DFT results

When KAlCr₂O₈ [R-3, #148] is calculated with DFT (r2SCAN), the computed bandgap energy is 2.98 eV.
When LiBaInAs₂ [P2/m, #10] is calculated with hybrid DFT (HSE06), the V/N is 26.8 Å^3/atom.
We ran DFT (PBE) on AuIn₂ [Fm-3m, #225] (-2% uniaxial deformation along [110]) and found that its V/N is 24.8 Å^3/atom. Experimentally, unstrained AuIn2 (Fm-3m) has a volume of 22.91 Å³/atom (diffraction).
We ran DFT (r2SCAN) on Ti₁₃Al₃H₄ [Im-3m, #229] and found that its formation energy is -0.32 eV atom⁻¹.
When K₂HgRuCl₆ [Fm-3m, #225] is calculated with r2SCAN+rVV10, the formation energy is -1.29 eV atom⁻¹.
We ran DFT (r2SCAN) on Ti₂WB₄ [Imm2, #44] and found that its theoretical density is 8.06 g cm⁻³, its energy above the lowest-energy combination of other phases is 23 meV atom⁻¹, its cohesive energy Ec is 6.95 eV atom⁻¹ and its DOS at EF is 0.11 per eV per atom.
We ran DFT (r2SCAN) on SrRhO3 [Imma] and found that its maximum local magnetic moment is 0.51 μB, its magnetization is 0.19 T, its unsigned degree of spin polarisation at EF is 100 % and its magnetic energy difference ΔE = E_other − EFM (lowest-energy other order) is 28 meV per magnetic atom.
When TaP [Fdd2, #43] is calculated with DFT (PBE), the V/N is 15.9 Å^3/atom.
We ran r2SCAN+rVV10 on 2H-MoS₂ and found that its theoretical density is 4.90 g cm⁻³, its energy above the lowest-energy combination of other phases is -259 meV atom⁻¹ and its cohesive energy Ec is 5.04 eV atom⁻¹. Experimentally, it has a density of 5 g/cm³ (C7 type, single crystal, X-ray density) and a cohesive energy of 5.13 eV per atom (heats of formation).
We ran DFT (r2SCAN) on Pb₂SiN₄ [Fd-3m, #227] and found that its theoretical density is 9.28 g cm⁻³, its energy above the lowest-energy combination of other phases is 983 meV atom⁻¹, its cohesive energy Ec is 3.66 eV atom⁻¹ and its DOS at EF is 0.02 per eV per atom.
We ran DFT (r2SCAN) on NaSbSe₂ [Fd-3m, #227] and found that its V/N is 25.7 Å^3/atom.
We ran r2SCAN+rVV10 on Cs₂NiI₆ [I4/mmm, #139] (remark: without LO-TO splitting) and found that its maximum zone-center phonon frequency (no LO-TO splitting) is 245 cm^-1.
When Sc₃Ni₂Si [Cmcm, #63] is calculated with DFT (r2SCAN), the theoretical density is 4.56 g cm⁻³, the energy above the lowest-energy combination of other phases is 57 meV atom⁻¹, the cohesive energy Ec is 4.93 eV atom⁻¹ and the DOS at EF is 0.69 per eV per atom.
When AsTeI [P3m1, #156] is calculated with DFT (r2SCAN), the effective hole mass mh* along the direction of largest mass is 0.78 mₑ, the separation ΔE between the top valence band and the next lower band at the hole band edge is 0.75 eV, the minimum interband spacing to the next-higher band over near-edge electron states is 0.26 eV, the smallest energy separation to the next band among states near the valence band maximum is 0.62 eV and the r²SCAN mean in-plane hole mass is 0.48 mₑ.
When CoOsF6 [P-1] is calculated with r2SCAN+U, the V/N is 12.7 Å^3/atom.
When Ta₃Ru₂Ti [P4/mmm, #123] is calculated with DFT (PBEsol), the electron-phonon resistivity at 300 K is 38.4 μΩ-cm.
When the (110) surface of ThGa₂ [I4₁/amd, #141] is calculated with DFT (PBE), the work function is 3.72 eV.
When ZrGeSb [Pnma, #62] is calculated with DFT (PBEsol), the V/N is 20.7 Å^3/atom.
When SrCa2Br6 [R-3] is calculated with r2SCAN+rVV10, the V/N is 33.6 Å^3/atom.
We ran SevenNet-l3i5 (machine-learned potential) on Sb₄SeS₂Te₃ [Cm, #8] and found that its V/N is 31.6 Å^3/atom.
When Zr₂MoCd [P4/mmm, #123] is calculated with r2SCAN+rVV10, the magnetization M is 0.00 μB/atom.
When Si2O3ClF [P3] is calculated with vdW-DF-cx, the theoretical density is 1.87 g cm⁻³ and the energy above the lowest-energy combination of other phases is 25 meV atom⁻¹.
When ZrNbC₂ [P-3m1, #164] is calculated with MACE-MPA-0 (machine-learned potential), the formation energy is -0.26 eV atom⁻¹.
When Rb₂MgSiSe₄ [I-42m, #121] is calculated with r2SCAN+rVV10, the magnetization M is 0.00 μB/atom.